Computed values

YScF6 (Fm-3m) / PBE0 / calculated VBM–CBM gap 10.16 eV
K4Zn4BiP3 (Pmm2) / r2SCAN / volume 26.6 Å^3/atom
MgTi2O2(AsO4)2 (P21/c) / r2SCAN / crystal density 3.81 g cm⁻³ / formation energy with respect to competing phases 14 meV atom⁻¹ / cohesive energy (E_coh) 5.37 eV per atom
D019 Ni3Sn / PBE / volume 13.3 Å^3/atom [experiment: volume 12.89 Å³/atom (diffraction)]
β-tin Ge (I41/amd) / PBEsol / volume 18.3 Å^3/atom [experiment: Ge (Fd-3m): volume 22.63 Å³/atom (diffraction)]
KTlSb2Te4 (R-3m) / r2SCAN+rVV10 / enthalpy of formation -0.43 eV per atom
NaFe2O4 (P2/m) / r2SCAN / calculated VBM–CBM gap 0.70 eV
InGeTe2 (R-3m) / r2SCAN+rVV10 / crystal density 6.60 g cm⁻³ / formation energy with respect to competing phases 90 meV atom⁻¹ / cohesive energy (E_coh) 3.12 eV per atom / electronic density of states at the Fermi level N(E_F) 0.38 per eV per atom
PdNi (R-3m), (10-10) surface plane, 4.7-Å-thick slab / PBE / net spin moment 0.54 μB per atom
BeZnO2 (I-42d), (110) surface plane, 7.6-Å-thick slab / HSE06@PBE / calculated VBM–CBM gap 4.35 eV
Li9Fe2Pd9 (P4mm) / r2SCAN (remark: the magnetic order is undecided) / site magnetic moment (max.) 3.21 μB / saturation magnetic polarisation J_s 0.30 T / modulus of the electron spin polarization P(E_F) 38 % / energy of the lowest non-ferromagnetic order relative to the ferromagnetic state 1 meV per magnetic atom
Ho2SiO5 (P21/c) / HSE06 / crystal density 7.38 g cm⁻³ / formation energy with respect to competing phases 23 meV atom⁻¹
LaMnNS (P4/nmm) / r2SCAN+rVV10 / volume 19.6 Å^3/atom
ordered Cd0.5Zn0.5S (P-4m2), P = 2 GPa / GW (G0W0@PBE) / calculated VBM–CBM gap 2.49 eV
BOF (P63/m) / r2SCAN+rVV10 / crystal density 2.90 g cm⁻³ / formation energy with respect to competing phases 24 meV atom⁻¹ / cohesive energy (E_coh) 6.10 eV per atom
SbTeI (F-43m) / HSE06 / calculated VBM–CBM gap 1.68 eV [experiment: SbTeI (phase not stated): optical gap 1.28 eV (in the basal plane, E perpendicular to c)]
CaMgSe2 (P3m1) / HSE06 / net spin moment 0.00 μB per atom
double perovskite Ba2LuSbO6 / HSE06 / net spin moment 0.00 μB per atom
ScCuSn (F-43m) / PBEsol (remark: without LO-TO splitting) / top zone-centre optical mode 231 cm^-1
3C-SiC, uniaxially strained by -0.8% along [110] / PBE0 / calculated direct band gap 6.633 eV [experiment: unstrained SiC (3C, F-43m): smallest direct gap 6.0 eV (298 K)]
ScNbO4 (Pnc2) / r2SCAN / crystal density 4.78 g cm⁻³ / formation energy with respect to competing phases 14 meV atom⁻¹ / cohesive energy (E_coh) 6.98 eV per atom
Bi4Cl3F (Cm) / r2SCAN+D4 / crystal density 6.49 g cm⁻³ / formation energy with respect to competing phases 100 meV atom⁻¹
Nb3GaB5 (P-62m) / r2SCAN / solar absorptivity of a planar surface 32 % / negative of the ratio of the real to the imaginary part of the permittivity at 633 nm 0.75 / reflectivity at 633 nm 68 %
SrCo2H6 (P-31m), double counting: fixed, kelvin: 600 / PBEsol+DMFT at 600 K with a fixed double counting / spectral weight on magnetic ions normalised to the total at the poorer edge of the DMFT energy gap, assigned 0 if there is no gap or a broad band sets it 0.0 %
TiMoVC2 (R3m) / PBEsol / lowest ω_opt(Γ) (< 0 if imaginary) 156.0 cm^-1 / ρ_ab (phonon-limited, 300 K) 19.91 μΩ cm / e-ph resistivity at 300 K (I ∥ c) 19.14 μΩ cm / λ_e-ph 0.331 / 300 K electron mean free path 7.593 nm
Hg2AuGaO4 (P2/m) / r2SCAN / net spin moment 0.00 μB per atom
MgCo3Rh4 (Im-3m) / r2SCAN / crystal density 9.55 g cm⁻³ / formation energy with respect to competing phases 11 meV atom⁻¹ / cohesive energy (E_coh) 4.83 eV per atom / electronic density of states at the Fermi level N(E_F) 0.58 per eV per atom
Tl2CdSiTe4 (I-42m) / r2SCAN+rVV10 / min ω_opt(Γ) 26 cm^-1 / ω_max(Γ) with LO–TO splitting 347 cm^-1
1T-HfS2 (P-3m1), nanosheet, 5-layer-thick film / SevenNet-0+D3(BJ) (machine-learned potential) / cleaving energy 0.44 J m⁻²
VPO4 (I-4) / PBE / net spin moment 0.33 μB per atom
TiTaC2 (P4/mmm) / LDA / electronic density of states near the Fermi level (within about 0.2 eV) 0.289 states/eV per atom / mean magnitude of the group velocity on the Fermi surface 7.048 10⁵ m/s
Y2Co7 (R-3m) / r2SCAN / crystal density 7.57 g cm⁻³ / formation energy with respect to competing phases 35 meV atom⁻¹ / cohesive energy (E_coh) 4.68 eV per atom